compound & space group & measured & functional & remark & result \\
\hline
monoclinic C10H6O2S2 & P21/c, monoclinic & - & HSE & - & calculated E_g (direct) 2.93 eV; bandgap calculated with spin–orbit coupling (SOC) 2.81 eV \\
orthorhombic Ba5Bi3O & Fmmm, orthorhombic & - & HSE & - & calculated E_g (direct) 0.69 eV; bandgap calculated with spin–orbit coupling (SOC) 0.24 eV \\
monoclinic Cs6H5Br & C2/m, monoclinic & - & HSE & - & calculated E_g (direct) 3.82 eV; bandgap calculated with spin–orbit coupling (SOC) 3.82 eV \\
monoclinic RaLu2F8 & C2/m, monoclinic & - & HSE & - & calculated E_g (direct) 9.35 eV; bandgap calculated with spin–orbit coupling (SOC) 9.17 eV; calculated spin-orbit-corrected direct band-gap energy 9.33 eV \\
trigonal CePrGeBr2 & P3m1, trigonal & - & HSE & 4f levels left out & calculated E_g (direct) 0.60 eV \\
orthorhombic CsPbI2Br & Pnma, orthorhombic & - & vdW-DF2 & - & calculated E_g (direct) 2.05 eV \\
MgSeO4·3H2O & P213 & - & HSE & - & calculated E_g (direct) 6.16 eV \\
tetragonal Mg4VO5 & I4/m, tetragonal & - & r2SCAN+U & - & calculated E_g (direct) 2.55 eV \\
monoclinic Sr(IO3)2·H2O & P21/c, monoclinic & - & r2SCAN0 & - & calculated E_g (direct) 6.52 eV; mass density 4.45 g/cm^3; energy relative to competing phases 6 meV/atom \\
triclinic CsHg2VBr8 & P-1, triclinic & - & HSE & - & calculated E_g (direct) 2.55 eV; bandgap calculated with spin–orbit coupling (SOC) 2.54 eV \\
Li2SrMgCl6 & R3 & - & HSE & - & calculated E_g (direct) 6.89 eV; bandgap calculated with spin–orbit coupling (SOC) 6.87 eV \\
orthorhombic AgFe(SeO3)2 & Pna21, orthorhombic & - & HSE & - & calculated E_g (direct) 3.08 eV \\
monoclinic KCa2NpBr8 & P2/m, monoclinic & - & HSE & - & calculated E_g (direct) 3.84 eV \\
orthorhombic BaSrPb2O6 & Pmc21, orthorhombic & - & r²SCAN & - & calculated E_g (direct) 0.79 eV; bandgap calculated with spin–orbit coupling (SOC) 0.77 eV \\
tavorite-type iron(III) sulfate fluoride & C2/c, monoclinic & - & HSE & - & calculated E_g (direct) 3.85 eV; mass density 3.34 g/cm^3; energy relative to competing phases 3 meV/atom \\
monoclinic YBiHf2O8 & P2, monoclinic & - & r²SCAN & - & calculated E_g (direct) 2.25 eV \\
wurtsalt ZnZrN2 & - & - & HSE & - & calculated E_g (direct) 3.93 eV \\
BaAgScS3 & Cmcm & - & HSE & - & calculated E_g (direct) 2.38 eV; bandgap calculated with spin–orbit coupling (SOC) 2.16 eV \\
trigonal Li2TiN2 & P-3m1, trigonal & - & HSE & - & calculated E_g (direct) 2.60 eV \\
bradaczekite (NaCu4(AsO4)3) & - & - & HSE & - & calculated E_g (direct) 3.85 eV \\
RhNbO4 & C2/m & - & HSE & - & calculated E_g (direct) 2.55 eV; bandgap calculated with spin–orbit coupling (SOC) 2.56 eV \\
orthorhombic CrPuO3 & Pnma, orthorhombic & - & r²SCAN & - & calculated E_g (direct) 0.64 eV; bandgap calculated with spin–orbit coupling (SOC) 0.48 eV \\
monoclinic Na2GeSe3 & P21/c, monoclinic & band gap 2.6 eV (absorption edge in optical transmission) & HSE & - & calculated E_g (direct) 2.68 eV; bandgap calculated with spin–orbit coupling (SOC) 2.62 eV \\
monoclinic LiCa2PuS4 & P2/m, monoclinic & - & HSE & - & calculated E_g (direct) 1.61 eV \\
tetragonal ordered ZnSe0.5S0.5 & P-4m2, tetragonal & - & HSE & - & calculated E_g (direct) 2.81 eV \\
Rb2GeBr2F4 & I4/mmm & - & HSE & - & calculated E_g (direct) 5.43 eV; bandgap calculated with spin–orbit coupling (SOC) 5.13 eV; calculated spin-orbit-corrected direct band-gap energy 5.28 eV \\
orthorhombic K2SrNpF8 & Pmmm, orthorhombic & - & HSE & - & calculated E_g (direct) 3.99 eV \\
ZnPdF6 & R-3 & - & HSE & - & calculated E_g (direct) 3.92 eV \\
LiTlFe2Br8 & C2/m & - & HSE & - & calculated E_g (direct) 2.79 eV; bandgap calculated with spin–orbit coupling (SOC) 2.65 eV \\
tetragonal LuPaO4 & P4/mmm, tetragonal & - & HSE & - & calculated E_g (direct) 4.20 eV; bandgap calculated with spin–orbit coupling (SOC) 3.90 eV; calculated spin-orbit-corrected direct band-gap energy 4.16 eV \\
K3AsTe3 & P213 & - & HSE & - & calculated E_g (direct) 2.20 eV \\
monoclinic MgMnF4 & Cm, monoclinic & - & HSE & - & calculated E_g (direct) 5.94 eV \\